First-principles data

1. Ba2UBe2As4 (space group C2/m): r2SCAN volume per atom 24.7 A^3/atom
2. LiGeBO4 (space group I-4, tetragonal), Ge on the B site (Ge_B), in the growth that favours it most: r²SCAN with HSE06 band edges formation energy at the VBM for charge state 0 3.01 eV, formation energy at the VBM for charge state -1 7.04 eV
3. copper zinc silicon sulfide (space group Pmn21, orthorhombic): r2SCAN volume per atom 17.9 A^3/atom; vs measured: volume 18.26 Å³/atom (296 K, diffraction)
4. CuHoSb2 (space group P4/nmm, tetragonal): r2SCAN mass density 8.71 g/cm3
5. GaZnLa4O (space group Cmcm, orthorhombic): r2SCAN C_abs/V of a small sphere in water (400–700 nm) 20 μm²/μm³, C_abs/V of a small sphere in water (700–1350 nm) 5.0 μm²/μm³
6. strontium pyrovanadate (space group C2/m, monoclinic), vacant Sr site (Va_Sr): r²SCAN with HSE06 band edges N_unpaired (q = 0) 0.00, N_unpaired (q = -1) 1, N_unpaired (q = -2) 0.00
7. C8H12BrNO3 (space group P1, triclinic): r²SCAN+rVV10 effective mass mn* for electrons 2° away from [110] 1.9 m_0, effective mass mn* for electrons 15° away from [1−10] 24 m_0
8. MgLi2Si (space group F-43m, cubic): HSE06 calculated Eg^dir 2.58 eV
9. orthorhombic Cu2ZnSiS4(010)/trigonal CaMg2N2(0001) interface: r²SCAN+rVV10 with HSE06 band edges hole barrier from the film into the substrate -0.445 eV, electron barrier from the substrate into the film -1.05 eV
10. ZrBa4N4 (space group P-1, triclinic): r2SCAN elastic constant C24 2.4 GPa, elastic constant C25 14.3 GPa, elastic constant C26 3.1 GPa, elastic constant C34 -9.0 GPa, elastic constant C35 0.5 GPa, elastic constant C36 10.3 GPa
11. YBiO3 (space group R3c), electrons: r²SCAN + spin-orbit coupling Seebeck coefficient at room temperature and a carrier concentration of 1e+18 cm⁻³ -574 μV/K, Seebeck coefficient at room temperature and a carrier concentration of 1e+19 cm⁻³ -377 μV/K, Seebeck coefficient at room temperature and a carrier concentration of 1e+20 cm⁻³ -189 μV/K, Seebeck coefficient at room temperature and a carrier concentration of 1e+21 cm⁻³ -56 μV/K
12. NpLi2Cs2S4 (space group C2/m, monoclinic): r²SCAN+rVV10 average partial charge on cesium by Bader partitioning 0.79 e, average partial charge on lithium by Bader partitioning 0.87 e, average partial charge on neptunium by Bader partitioning 2.05 e, average partial charge on sulfur by Bader partitioning -1.34 e